The element Ne has a first ionisation energy of 21.56 eV.

Sb's first ionisation energy is 8.61 eV.